| Crystal | Symmetry | Case | Theory | Remark | Result | lab value |
|---|---|---|---|---|---|---|
| tetragonal Sc5CN4 | I4/m | - | r²SCAN | - | shear modulus 139 GPa; Young's modulus 338 GPa | - |
| orthorhombic KNa2GaO3 (potassium sodium gallium oxide) | Pnma | - | r²SCAN | - | bulk over shear modulus 1.69; longitudinal sound speed 5.82 km/s; transverse sound speed 3.35 km/s; mean sound speed 3.72 km/s; Debye temperature 455 K; minimum lattice thermal conductivity 1.2 W/(m K) | - |
| Cu2MgF8 | P21/c | - | r²SCAN | - | bulk over shear modulus 1.88; longitudinal sound speed 4.29 km/s; transverse sound speed 2.39 km/s; mean sound speed 2.67 km/s; Debye temperature 348 K; minimum lattice thermal conductivity 0.97 W/(m K) | - |
| pyrochlore Sc2Si2O7 | Fd-3m | Sb on Si's site | the study of a defect (r2SCAN, along one configuration coordinate) | - | width of the defect's emission band at half its height, at 300 K 0.57 eV; defect's Huang-Rhys factor 8.4 | - |
| Cmcm V2B3(010) on P63mc CdSe(10-10) | - | - | r2SCAN+rVV10 | this method failed a lab check: work of separation | work of separation 1.63 J/m² | - |
| Pd2Pt5Sb | Pbam | - | r²SCAN | - | mean Bader basin volume (Pd) 14.2 Å³; mean Bader basin volume (Pt) 16.5 Å³; mean Bader basin volume (Sb) 15.0 Å³ | - |
| Ni3Bi2S2 | C2/m | - | G₀W₀@r2SCAN | - | lifetime of electrons at 2 eV by G0W0 5.5 fs; inelastic mean free path of electrons at 2 eV by G0W0 1.8 nm; inelastic mean free path of electrons at 5 eV by G0W0 1.96 nm; lifetime of holes at 2 eV by G0W0 7.0 fs; inelastic mean free path of holes at 2 eV by G0W0 0.5 nm | - |
| monoclinic CrP2O8 | C2/c | - | r²SCAN | - | elastic constant (C46) -8.4 GPa | - |
| tetragonal Co-Pd-Ni compound CoPd2Ni9 | I4/mmm | I4/mmm atomic arrangement with 67% mixed pairs | GGA-PBEsol | - | calculated band gap 0.00 eV | - |
| orthorhombic Eu-Cu compound EuCu2 | Imma | - | r²SCAN | - | elastic constant (C11) 107 GPa; elastic constant (C12) 45.7 GPa; elastic constant (C13) 56.8 GPa; elastic constant (C22) 80.7 GPa; elastic constant (C23) 36.9 GPa; elastic constant (C33) 91.9 GPa | - |
| Sr2Al2O5 | Immm | - | GGA-PBEsol | - | formation energy -2.74 eV per atom | - |
| monoclinic Pb2(C2O4)Cl2 | C2/m | - | r²SCAN | - | highest phonon frequency 1728 cm-1; highest longitudinal phonon frequency at gamma 1728 cm-1; mean phonon frequency 429 cm-1; Debye temperature of the mean phonon frequency 823 K; widest phonon gap 433 cm-1; zero point energy 79.8 meV/atom | - |
| triclinic CoSb(PO4)2 | P-1 | - | r2SCAN+U | - | electron mass (at 23° from the normal to the bc plane) 1.2 m_e; electron mass (at 12° from [110]) 1.5 m_e; electron mass (at 12° from c) 6.4 m_e | - |
| hexagonal Mn-Pd compound MnPd3 | P63/mmc | - | r²SCAN | - | volume 14.9 Å³ per atom | MnPd3 (I4/mmm): volume = 14.83 Å³/atom (diffraction) |
| TaNb5Te6 | P-62m | - | MACE-MPA-0 (machine-learned potential) | doubtful: it relaxed to a cell whose proportions differ from the given one's by over 8% | bulk modulus 141 GPa | - |
| monoclinic Cu2MoO4(O2) | P2/c | - | r²SCAN | - | formation energy -1.14 eV per atom | - |